## zinc blende GeSn, (110) surface, H-terminated 8.8 Å slab
r2SCAN results
remark: doubtful: it includes the strain energy of another functional's geometry
surface energy referenced to the bulk and molecular H2: 0.418 J m⁻²

## delta′-Al3Li [Pm-3m]
r2SCAN results
near-Fermi-level density of states (DOS, window half-width ≈ 0.2 eV): 0.299 states/eV per atom
average Fermi velocity: 12.20 10⁵ m/s
Voigt–Reuss–Hill shear modulus: 47.55 GPa
modulus of elasticity (Hill average): 116.2 GPa
single-crystal elastic constant C11: 136.8 GPa
single-crystal elastic constant C12: 35.89 GPa

## indium aluminum nitride InAlN2 [R3m], ε_biax = +1.6% in the (0001) plane, all other strains zero
r2SCAN results
me*: 0.15 mₑ

## Tl5Fe3O7 [P1]
r2SCAN results
volume per atom: 19.9 Å3/atom

## praseodymium magnesium germanide Pr2MgGe2 [P4/mbm]
PBE results
remark: 4f levels left out
calculated band-gap energy: 0.00 eV

## Ti-Mo-Pb compound Ti2MoPb [P4_2/mmc]
r2SCAN results
calculated density: 9.25 g/cc
E_coh per atom: 4.44 eV per atom
density of states at the Fermi level: 0.73 per eV per atom

## InGa5Se4S2 [Cm], sheet, 2 layers
PBE+D3(BJ) results
cleaving energy: 0.30 J m⁻²

## La-Hg-Tl compound LaHgTl [P6_3mc]
PBE results
magnetic moment: 0.00 Bohr magnetons per atom

## antifluorite Na2S
PBE+D3(BJ) results
volume per atom: 22.2 Å3/atom
observed: volume = 23.39 Å³/atom (diffraction)

## elpasolite Cs2NaLuBr6 [Fm-3m]
r2SCAN results
calculated density: 4.40 g/cc
E_hull (compound itself excluded from the hull): -14 meV/atom
E_coh per atom: 3.56 eV per atom
observed: Cs2NaLuBr6 (Fm-3m): density = 4.3 g/cm³ (Ce-doped)

## strontium chromium telluride SrCrTe2 [Cmcm]
r2SCAN+rVV10 results
me*: 0.61 mₑ

## Cs3SbSe4 [R3c]
r2SCAN+rVV10 results
calculated band-gap energy: 2.05 eV

## LaYbAl4 [F-43m]
r2SCAN results
B0: 69 GPa

## vanadium molybdenum phosphide VMo2P3 [P-62m]
r2SCAN results
r2SCAN square-wire resistivity ρ (w = 8 nm, T = 300 K): 23.8 μΩ·cm

## sodium lanthanum nickel nitride NaLa2Ni2N3 [I4/mmm]
r2SCAN results
formation enthalpy: -0.80 eV per atom

## FLiNaO2Sc [P3m1]
r2SCAN results
volume per atom: 10.7 Å3/atom